First-principles data

Mg2BeCd3Te6 (magnesium beryllium cadmium telluride) (No. 156), under biaxial strain of -0.5% in the (0001) plane by LDA → calculated VBM–CBM gap 0.91 eV
Y5CaSi6Te18 (No. 1) by r2SCAN+rVV10 → calculated VBM–CBM gap 0.00 eV
NiAg4Cu2 (I4/mmm) by vdW-DF-cx → calculated VBM–CBM gap 0.00 eV
Rb2Ag2TiSe4 (rubidium silver titanium selenide) (No. 21) by GGA-PBEsol → calculated VBM–CBM gap 1.33 eV
ordered Sn0.125Ge0.25Si0.625 (No. 111) by HSE → calculated VBM–CBM gap 0.72 eV
ordered Ga0.5Al0.5N (No. 59), under biaxial strain of -3% in the (100) plane by GGA-PBEsol → calculated VBM–CBM gap 2.18 eV
SrInAlSe4 (strontium indium aluminum selenide) (No. 125) by DD-r2SCANH → calculated VBM–CBM gap 3.04 eV
Ni3PdO (nickel palladium oxide) (No. 221) by HSE → calculated VBM–CBM gap 0.00 eV
zinc-blende BeS (F-43m), on the r2SCAN structure by CAM-B3LYP → calculated VBM–CBM gap 7.12 eV [measured: band gap 5.5 eV]
PtHgF6 (platinum mercury fluoride) (No. 148), uniaxially strained by +1.6% along [0001], zero transverse strain by r²SCAN → calculated VBM–CBM gap 2.22 eV
BaBi2S4 (R-3m) by HSE12 → calculated VBM–CBM gap 1.92 eV
C14H10ClN3S2 (No. 4) by HSE → calculated VBM–CBM gap 3.84 eV
Sn2GeSeTe2 (No. 156), (0001) in-plane biaxial strain of -3%, no out-of-plane cell relaxation by HSE12s (remark: doubtful: the gap is so narrow that the bands may be crossed or inverted) → calculated VBM–CBM gap 0.03 eV
AgV6O15 (Cm) by HSE → calculated VBM–CBM gap 0.00 eV
BaLa2IrO8 (No. 10) by HSE → calculated VBM–CBM gap 2.02 eV
Bi2Se2Te (No. 160) by HSE06+D3 → calculated VBM–CBM gap 0.83 eV [measured: Bi2Se2Te (alloy, R-3m): band gap 0.25 eV (ARPES at 10-80 K)]
Ca2YTaO6 (P21/c) by HSE → calculated VBM–CBM gap 5.70 eV
Ag5Sn2 (P4/mmm) by r²SCAN → calculated VBM–CBM gap 0.00 eV
CaGa2 (P6/mmm) by GW (G0W0@PBEsol) → calculated VBM–CBM gap 0.00 eV
Ba4CrSn3O12 (barium chromium tin oxide) (No. 229) by HSE → calculated VBM–CBM gap 2.31 eV
Sr2CaSSe2 (C2/c) by rev-vdW-DF2 → calculated VBM–CBM gap 2.13 eV
intermetallic RuCoCu2Al2 (No. 42) by HSE → calculated VBM–CBM gap 0.00 eV
Li3AtBr2 (No. 9) by r2SCAN+rVV10 → calculated VBM–CBM gap 4.22 eV
Be2SeS (P-4m2) by HSE → calculated VBM–CBM gap 3.40 eV
Sr3Mn2O6 (strontium manganese oxide) (No. 167) by HSE → calculated VBM–CBM gap 2.97 eV
Ga3NPSb (No. 156), at 4 GPa by TPSS → calculated VBM–CBM gap 0.00 eV
sulfur(VI) oxide (SO3) (No. 14) by mBEEF → calculated VBM–CBM gap 6.15 eV
MgCrP2O7 (P-1) by HSE → calculated VBM–CBM gap 4.31 eV
GeCl3F3Si (No. 12), at 3 GPa by LC-ωPBE → calculated VBM–CBM gap 11.92 eV
HoNaSiO4 (No. 62) by HSE (remark: 4f levels left out) → calculated VBM–CBM gap 6.06 eV
rubidium auride (RbAu) (No. 225) by TASK → calculated VBM–CBM gap 4.29 eV
BaSnN2 (barium tin nitride) (No. 122) by r2SCANh → calculated VBM–CBM gap 2.64 eV